First-principles data

Q: What does r2SCAN give for tetragonal CaPd₄Al₈ (space group I4/mmm, #139)?
A: The volume is 16.1 Å³ per atom.

Q: What does r²SCAN+rVV10 with HSE06 band edges give for orthorhombic Cu₂SnTe₃(010) on tetragonal tellurium dioxide (101) (remark: this method failed a lab check: a barrier's change between two metals on one substrate)?
A: The Schottky barrier Φ_n is 1.34 eV and the Schottky barrier Φ_p is 2.78 eV.

Task: estimate the r²SCAN+U shifted to the HSE06 gap result for Ra2CmMoO6 (space group I4/mmm).
Answer: RI at 589 nm (polarization ⊥ c) 2.45 and index of refraction for c-polarized light (589 nm) 2.56

Q: What does r²SCAN+rVV10 give for orthorhombic CsLiUTe₃ (space group Cmcm, #63)?
A: The electron DOS effective mass is 3.3 m0, the effective conduction band density of states (300 K) is 1.5e+20 per cm³, the energy distance to the next-lowest conduction band with the same spin orientation is 0.00 eV, the separation between the spin-up and spin-down conduction band minima is 1.15 eV, the effective mass (holes) is 1.1 m0 and the effective hole mass for density of states calculations is 0.80 m0.

Task: estimate the r2SCAN result for orthorhombic Nd₃GaO₆ (space group Cmc2₁, #36).
Answer: n (E ∥ a) 1.995, index of refraction for b-polarized light 1.987 and refractive index for polarisation parallel to the c-axis 2.019

Q: What does r2SCAN give for SrMgAgIn2 (space group Imm2)?
A: The ε″ (interband, 3 eV) is 12 and the ε″ (interband, 5 eV) is 3.2.

Q: What does HSE06 give for hexagonal Zr₂N₂Se (space group P6₃/mmc, #194)?
A: The calculated lowest direct bandgap is 2.49 eV and the calculated E_g (with SOC) is 1.13 eV.

As measured, PtTe2 (layered 1T, P-3m1) has a band gap of 0.5 eV (monolayer, scanning tunneling spectroscopy).
Q: What does HSE06 give for trigonal PtTe₂ (space group P3̄m1, #164) (uniaxial [112̄0] strain of -0.5%)?
A: The calculated energy band gap is 0.00 eV.

Q: What does r²SCAN with spin–orbit coupling give for holes in orthorhombic MgHg₂Se₃ (space group Imm2, #44) (remark: The undoped crystal's own electrons and holes change the coefficient by 10 μV/K or more up to 10¹⁸ per cm³ at 600 K and up to 10¹⁹ at 900 K, and the second set's often at heavier doping and lower temperature too. Those values, of which some even have their sign reversed, hang on the gap, and on giving electrons and holes the same relaxation time. r2SCAN usually makes a gap too narrow. HSE06 gives these bands a gap of 0.88 eV)?
A: The (PF/τ)_max (300 K, abs(S) ≥ 100 μV/K) is 7.9 ×10¹⁰ W/(m K² s).

Task: estimate the r2SCAN result for tetragonal K₂Zn₆O₇ (space group P4₂/mnm, #136).
Answer: calculated energy band gap 1.38 eV

Task: estimate the r²SCAN+U+rVV10 result for orthorhombic CaCoCl₄ (space group Cmcm, #63).
Answer: enthalpy of formation -1.83 eV atom⁻¹

Q: What does HSE06 give for the (010) surface of Ga3BNAs3 (space group Cm) (5.5 Å film)?
A: The calculated energy band gap is 0.78 eV.

Q: What does RPBE give for the (210) surface of ZrCuSi (space group Pnma)?
A: The adsorption energy of intact H₂ (RPBE) is -0.20 eV.

Task: estimate the LDA result for rhombohedral KYIn₂Cl₆ (space group R3, #146) ([11̄00]–[0001] shear strain: +4.5%).
Answer: calculated energy band gap 3.64 eV

Task: estimate the r²SCAN+rVV10 result for the tetragonal AgMg₂GaTe₄ (1 0 1) surface (space group I4̄2m, #121) (terminated by half a plane of Ag, with Te beneath).
Answer: out-of-plane displacement of outer silver atoms (positive away from the slab centre) -1.13 Å

Q: What does r2SCAN give for InSbO4 (space group P21/c)?
A: The conduction-band Fröhlich electron–phonon coupling constant is 1.11, the electron polaron stabilization energy is 75 meV, the conduction-band polaron mass is 0.29 m0, the Fröhlich polaron coupling constant for holes is 2.97, the binding energy of the hole polaron is 207 meV and the polaron mass for holes is 3.2 m0.

Task: estimate the r²SCAN with spin–orbit coupling result for electron transport in C5A3 (Ca₅Al₆O₁₄).
Answer: thermopower at 600 K for a doping level of 1e+18 cm⁻³ -481 μV/K, thermopower at 600 K for a doping level of 1e+19 cm⁻³ -286 μV/K and thermopower at 600 K for a doping level of 1e+20 cm⁻³ -116 μV/K

Q: What does Boltzmann equation in PET-MAD, on a structure that the potential relaxed and DFT didn't give for hexagonal KVW₂S₆ (space group P6̄2m, #189) (temperature: 300)?
A: The κ_C/(κ_P + κ_C) at room temperature (phonon BTE, ML potential) is 0.70 %, the four-phonon scattering fraction for heat-carrying phonons at room temperature (BTE, MLIP) is 6.8 %, the mean free path above which phonons carry half of the heat at room temperature (Boltzmann transport, machine-learned potential) is 69.4 nm, the MLIP lattice thermal conductivity in the a direction at room temperature from the phonon BTE is 15.80 W/m-K, the κ_ph,b (300 K, MLIP + BTE) is 15.80 W/m-K and the c-axis lattice thermal conductivity at room temperature from the Boltzmann transport equation with a machine-learned potential is 1.13 W/m-K.

Task: estimate the r2SCAN result for tetragonal LaCuNiGe₂ (space group I4̄m2, #119).
Answer: ρ_0 × λ (∥ c) 9.713 10⁻¹⁶ Ω m²

Task: estimate the HSE06+D3 result for PoS2 (space group P-3m1).
Answer: calculated lowest direct bandgap 1.11 eV and crystal density 6.18 g/cm^3

Q: What does r2SCAN give for tetragonal Sr₂Pt₄AuSn₃ (space group P4̄m2, #115)?
A: The DOS at the Fermi level (SOC included) is 0.46 per eV per atom.

Task: estimate the PBEsol result for cubic Al₈Sb₇N (space group F4̄3m, #216).
Answer: crystal density 4.34 g/cm^3, energy relative to the most stable decomposition products 215 meV/atom and electronic density of states at the Fermi level N(E_F) 0.27 per eV per atom

Q: What does r2SCAN give for hexagonal LaPd₆Sn₄ (space group P6̄m2, #187)?
A: The L* is 77, the a* (CIELAB colour) is -1, the yellowness (b*) is 5 and the C* (CIELAB color) is 5.

Q: What does r2SCAN give for orthorhombic ZrIrPtCu (space group Pmmm, #47)?
A: The Pt–Cu nearest-neighbor distance is 2.73 Å and the Zr–Ir nearest-neighbor distance is 2.73 Å.